{"formula": "Zn5S3SeTe", "sg": "R3m", "xc": "PET-OMat-S (machine-learned potential)", "atomic volume [Å³/atom]": 22.6}
{"formula": "YNaSiO₄", "sg": "Pnma", "xc": "r²SCAN", "conduction-band density-of-states effective mass [m_e]": 0.54, "electron effective density of states (Nc) at 300 K [cm⁻³]": 9.8e+18, "energy difference between the first and second conduction bands [eV]": 0.85, "effective mass of a hole (m*_h) [m_e]": 3.3, "hole density-of-states effective mass [m_e]": 6.7, "N_V (300 K) [cm⁻³]": 4.4e+20}
{"formula": "CsAuSe₃ (cesium gold selenide)", "sg": "C2/c", "xc": "r²SCAN with spin–orbit coupling", "remark": "The undoped crystal's own electrons and holes change the coefficient by 10 μV/K or more up to 10¹⁸ per cm³ at 900 K, and the second set's often at heavier doping and lower temperature too. Those values hang on the gap, and on giving electrons and holes the same relaxation time. r2SCAN usually makes a gap too narrow. HSE06 gives these bands a gap of 1.71 eV", "intrinsic S at 600 K [uV/K]": -350, "intrinsic S at 900 K [uV/K]": -227}
{"formula": "CaH₂P₂O₇", "sg": "C2/c", "xc": "r²SCAN", "vib. free energy (50 K) [meV atom⁻¹]": 128, "vib. free energy (100 K) [meV atom⁻¹]": 126, "vib. free energy (200 K) [meV atom⁻¹]": 119, "vib. free energy (298 K) [meV atom⁻¹]": 107, "vib. free energy (600 K) [meV atom⁻¹]": 41, "vib. free energy (1000 K) [meV atom⁻¹]": -93}
{"formula": "Na₂TaNbO₄ (sodium tantalum niobium oxide)", "sg": "Pmma", "xc": "r²SCAN", "rigidity modulus [GPa]": 115, "elastic modulus (E) [GPa]": 281}
{"formula": "PbCo2Cl6", "sg": "C2/m", "xc": "r²SCAN+U+rVV10", "absolute value of the spin moment μ_S at the Co site (SOC included) [μ_B]": 2.58}
{"formula": "In₅As₃S₃", "sg": "Pmm2", "case": "electrons", "xc": "r²SCAN with spin–orbit coupling", "remark": "The undoped crystal's own electrons and holes change the coefficient by 10 μV/K or more up to 10¹⁸ per cm³ at 900 K, and the second set's often at heavier doping and lower temperature too. Those values hang on the gap, and on giving electrons and holes the same relaxation time. r2SCAN usually makes a gap too narrow. HSE06 gives these bands a gap of 0.98 eV", "thermopower at 900 K for a doping level of 1e+18 cm⁻³ [uV/K]": -330, "thermopower at 900 K for a doping level of 1e+19 cm⁻³ [uV/K]": -188, "thermopower at 900 K for a doping level of 1e+20 cm⁻³ [uV/K]": -71}
{"formula": "V₂CP MAX phase", "case": "neutral vacant carbon site (Va(C)), C-rich", "xc": "r²SCAN", "formation energy before relaxation [eV]": 1.58, "change in total magnetic moment [μ_B]": 0.0}
{"formula": "intermetallic Sc₅PtAu₄", "sg": "P4/mmm", "case": "(1 1 0) facet, 7.1 Å film", "xc": "r²SCAN+SOC", "remark": "doubtful: it includes the strain energy of another functional's geometry", "surface formation energy [J/m2]": 1.25}
{"formula": "intermetallic SrCuZn₃", "sg": "Cmcm", "xc": "r²SCAN", "Sr-site V_zz [×10²¹ V/m²]": 2.29, "strontium electric field gradient (EFG) asymmetry parameter": 0.50, "size of the Sr NMR quadrupolar coupling C_Q [MHz]": 16.9, "highest NQR transition frequency for Sr [MHz]": 2.75, "Cu-site V_zz [×10²¹ V/m²]": 1.77, "copper electric field gradient (EFG) asymmetry parameter": 0.51}
{"formula": "GaIr₂Mn₂Ti₂Ge", "sg": "P4̄m2", "xc": "r²SCAN", "C_abs/V of a small sphere in water (400–700 nm) [μm²/μm³]": 9.4, "C_abs/V of a small sphere in water (700–1350 nm) [μm²/μm³]": 4.8}
{"formula": "wurtzite InSb", "xc": "r²SCAN+rVV10", "√⟨u²⟩ per Cartesian component for In at 0 K [Å]": 0.044, "√⟨u²⟩ per Cartesian component for Sb at 0 K [Å]": 0.041}
{"formula": "GaNb₄GeC₂", "sg": "P6̄m2", "xc": "r²SCAN", "size of the Ge NMR quadrupolar coupling C_Q [MHz]": 68.1, "highest NQR transition frequency for Ge [MHz]": 11.4, "C-site V_zz [×10²¹ V/m²]": -0.02}
{"formula": "FrLaS₂ (francium lanthanum sulfide)", "sg": "P6₃/mmc", "xc": "r²SCAN", "atomic volume [Å³/atom]": 33.7}
{"formula": "SnLaSbO₆", "sg": "P312", "xc": "r²SCAN", "remark": "signs depend on the cell's orientation", "piezoelectric coefficient d14 [pC/N]": 0.1, "piezoelectric coefficient d22 [pC/N]": 0.9}
{"formula": "Y3Ag2Si4", "sg": "C2/m", "case": "neutral Ag vacancy, 27-atom cell", "xc": "HISS", "DOS near E_F (about ±0.4 eV) [states/eV per atom]": 0.260}
{"formula": "BeMgZn₂S₄ (beryllium magnesium zinc sulfide)", "sg": "P4̄2m", "case": "-0.5% biaxial strain in the (100) plane", "xc": "PET-OMat-S (machine-learned potential)", "atomic volume [Å³/atom]": 19.2}
{"formula": "intermetallic TiNb₇", "sg": "I4/mmm", "xc": "r²SCAN", "elastic modulus c11 [GPa]": 198, "elastic modulus c12 [GPa]": 165, "elastic modulus c13 [GPa]": 132, "elastic modulus c33 [GPa]": 227, "elastic modulus c44 [GPa]": 7.0, "elastic modulus c66 [GPa]": 50.2}
{"formula": "ReCs₂BrCl₅", "sg": "I4mm", "xc": "r²SCAN+rVV10", "effective mass of holes in the a–b plane [m_e]": 2.5}
{"formula": "Ti₂TaC₂ (titanium tantalum carbide)", "sg": "P3̄m1", "xc": "GGA-PBEsol", "rigidity modulus [GPa]": 49, "elastic modulus (E) [GPa]": 134}
{"formula": "Heusler SnTiRu₂", "sg": "Fm3̄m", "case": "holes", "xc": "r²SCAN with spin–orbit coupling", "remark": "The undoped crystal's own electrons and holes change the coefficient by 10 μV/K or more up to 10¹⁹ per cm³ at 300 K, up to 10¹⁹ at 600 K and up to 10²⁰ at 900 K, and the second set's often at heavier doping and lower temperature too. Those values hang on the gap, and on giving electrons and holes the same relaxation time. HSE06 gives these bands a gap of 0.66 eV", "thermopower at 600 K for a doping level of 1e+18 cm⁻³ [uV/K]": 91, "thermopower at 600 K for a doping level of 1e+19 cm⁻³ [uV/K]": 106, "thermopower at 600 K for a doping level of 1e+20 cm⁻³ [uV/K]": 112}
{"formula": "TaTe₄ (tantalum telluride)", "sg": "P4/mcc", "case": "+2.25% shear strain between [110] and [001]", "xc": "HSE", "computed VBM–CBM gap [eV]": 0.00, "experiment": "unstrained TaTe4 (P4/mcc): band gap = 0 eV (metallic, no gap)"}
{"formula": "intermetallic La₆Ir₃Ag", "sg": "P2₁/m", "xc": "r²SCAN", "elastic modulus c44 [GPa]": 11.9, "elastic modulus c55 [GPa]": 13.3, "elastic modulus c66 [GPa]": 19.6, "elastic modulus c15 [GPa]": 0.4, "elastic modulus c25 [GPa]": 2.8, "elastic modulus c35 [GPa]": 10.9}
{"formula": "intermetallic V₄MoCr₅", "sg": "P4/mmm", "xc": "r²SCAN", "rigidity modulus [GPa]": 68.2, "elastic modulus (E) [GPa]": 177, "negative ratio of transverse to axial strain": 0.30, "mass density [g/cm3]": 7.19, "bulk modulus −V(∂P/∂V) [GPa]": 148, "universal elastic anisotropy (A_U)": 1.0}